When Ba2CuGe2O7 (P-421m) is measured, the highest zone-centre phonon is 844 cm⁻¹ (single crystal, 7 K, polarized infrared reflectivity).
Q: What does r2SCAN give for melilite-type Ba$_2$CuGe$_2$O$_7$ (remark: without LO-TO splitting)?
A: The highest phonon wavenumber at q = 0 (without LO–TO splitting) is 821 1/cm.

Task: estimate the PET-MAD-S 1.6 (machine-learned potential) result for CsYSeTe in R3m (remark: without LO-TO splitting).
Answer: highest phonon wavenumber at q = 0 (without LO–TO splitting) 194 1/cm

Q: What does r2SCAN give for Ba$_4$SeS$_2$Te in Pmmm (remark: without LO-TO splitting)?
A: The highest phonon wavenumber at q = 0 (without LO–TO splitting) is 195 1/cm.

Task: estimate the r2SCAN result for Al$_3$N$_2$As in I-4m2 (remark: without LO-TO splitting).
Answer: highest phonon wavenumber at q = 0 (without LO–TO splitting) 639 1/cm

Q: What does r2SCAN give for BiHfSnO$_6$ in P4$_2$nm (remark: has imaginary modes; without LO-TO splitting)?
A: The highest phonon wavenumber at q = 0 (without LO–TO splitting) is 732 1/cm.

Task: estimate the PET-OMAD-S (machine-learned potential) result for Sr$_5$AgZn$_4$ in P4/mmm (remark: without LO-TO splitting).
Answer: highest phonon wavenumber at q = 0 (without LO–TO splitting) 123 1/cm

Task: estimate the PBEsol result for MgRhCu$_2$ in P4/mmm (remark: without LO-TO splitting).
Answer: highest phonon wavenumber at q = 0 (without LO–TO splitting) 331 1/cm

Q: What does r2SCAN give for Sr4AsSbBr2 in P2/m (remark: without LO-TO splitting)?
A: The highest phonon wavenumber at q = 0 (without LO–TO splitting) is 159 1/cm.

Q: What does PBEsol give for Na2CuAg3Cl6 in C2 (-1.2% biaxial strain in the (100) plane) (remark: without LO-TO splitting)?
A: The highest phonon wavenumber at q = 0 (without LO–TO splitting) is 245 1/cm.

Q: What does PET-MAD-S 1.6+D3(BJ) (machine-learned potential) give for Rb$_2$AuH$_5$ in I4mm (biaxial ε$_∥$ = +2.4%, (001) plane) (remark: without LO-TO splitting)?
A: The highest phonon wavenumber at q = 0 (without LO–TO splitting) is 2114 1/cm.

Q: What does r2SCAN+rVV10 give for MnN$_2$O$_2$ in P2$_1$/m (remark: has imaginary modes; without LO-TO splitting)?
A: The highest phonon wavenumber at q = 0 (without LO–TO splitting) is 2417 1/cm.

Q: What does r2SCAN give for Cu2AuSbS4 in I-42m (remark: has imaginary modes; without LO-TO splitting)?
A: The highest phonon wavenumber at q = 0 (without LO–TO splitting) is 321 1/cm.

Q: What does PBEsol give for CaPtH2 in No. 166 (remark: without LO-TO splitting)?
A: The highest phonon wavenumber at q = 0 (without LO–TO splitting) is 2087 1/cm.

Q: What does r2SCAN give for NaNd(SO$_4$)$_2$ in P-1 (remark: without LO-TO splitting)?
A: The highest phonon wavenumber at q = 0 (without LO–TO splitting) is 1184 1/cm.

Q: What does r2SCAN give for Sc2(CN2)3 in R-3c (remark: without LO-TO splitting)?
A: The highest phonon wavenumber at q = 0 (without LO–TO splitting) is 2275 1/cm.

Q: What does r2SCAN give for Rb$_2$K$_2$SeS in Pmn2$_1$ (biaxial ε$_∥$ = +1%, (010) plane) (remark: without LO-TO splitting)?
A: The highest phonon wavenumber at q = 0 (without LO–TO splitting) is 184 1/cm.

Q: What does MACE-MPA-0 (machine-learned potential) give for CaScCu$_2$Ge$_2$ in P-3m1 (remark: without LO-TO splitting)?
A: The highest phonon wavenumber at q = 0 (without LO–TO splitting) is 220 1/cm.

Q: What does r2SCAN+rVV10 give for BeIn$_2$Se$_4$ in I-42m (remark: without LO-TO splitting)?
A: The highest phonon wavenumber at q = 0 (without LO–TO splitting) is 480 1/cm.

Task: estimate the PBEsol result for Ruddlesden–Popper Sr$_4$Ti$_3$O$_{10}$ (biaxial ε$_∥$ = +0.8%, (110) plane) (remark: without LO-TO splitting).
Answer: highest phonon wavenumber at q = 0 (without LO–TO splitting) 709 1/cm

Task: estimate the r2SCAN result for CaInAlS4 in Cmcm (remark: without LO-TO splitting).
Answer: highest phonon wavenumber at q = 0 (without LO–TO splitting) 467 1/cm

Q: What does PET-OMat-S (machine-learned potential) give for Ti$_2$NbWC$_3$ in Cm (remark: without LO-TO splitting)?
A: The highest phonon wavenumber at q = 0 (without LO–TO splitting) is 697 1/cm.

Q: What does r2SCAN give for Sr$_2$CdO$_3$ in I4/mmm (remark: without LO-TO splitting)?
A: The highest phonon wavenumber at q = 0 (without LO–TO splitting) is 487 1/cm.

Task: estimate the PBEsol result for KPd$_2$P$_2$ in I4/mmm (remark: without LO-TO splitting).
Answer: highest phonon wavenumber at q = 0 (without LO–TO splitting) 295 1/cm

Task: estimate the r2SCAN+U result for Y$_2$NiTiO$_6$ in P2$_1$/c (remark: without LO-TO splitting).
Answer: highest phonon wavenumber at q = 0 (without LO–TO splitting) 699 1/cm

Q: What does PBEsol give for ordered Hf$_{0.25}$Zr$_{0.75}$Pt$_2$ in Immm (remark: without LO-TO splitting)?
A: The highest phonon wavenumber at q = 0 (without LO–TO splitting) is 195 1/cm.

Task: estimate the PET-OMat-S (machine-learned potential) result for Li$_4$CuNCl$_2$ in Immm (remark: without LO-TO splitting).
Answer: highest phonon wavenumber at q = 0 (without LO–TO splitting) 782 1/cm

Task: estimate the r2SCAN+rVV10 result for SrCd$_2$Sb$_2$ in P-3m1 (remark: without LO-TO splitting).
Answer: highest phonon wavenumber at q = 0 (without LO–TO splitting) 140 1/cm

Task: estimate the PET-OMat-S (machine-learned potential) result for CuTlGeS$_4$ in I-4 (remark: without LO-TO splitting).
Answer: highest phonon wavenumber at q = 0 (without LO–TO splitting) 362 1/cm

Task: estimate the SevenNet-0 (machine-learned potential) result for Ba2Ru2O7 in Fd-3m (remark: without LO-TO splitting).
Answer: highest phonon wavenumber at q = 0 (without LO–TO splitting) 479 1/cm

Q: What does r2SCAN+rVV10 give for C6H6AgClO4 in #63 (remark: without LO-TO splitting)?
A: The highest phonon wavenumber at q = 0 (without LO–TO splitting) is 3200 1/cm.

Q: What does PBEsol give for dihafnium silicide in I4/mcm (uniaxial [110] strain of -1%) (remark: without LO-TO splitting)?
A: The highest phonon wavenumber at q = 0 (without LO–TO splitting) is 353 1/cm.

Q: What does PBEsol give for Nb4CN3 in Pm (remark: without LO-TO splitting)?
A: The highest phonon wavenumber at q = 0 (without LO–TO splitting) is 749 1/cm.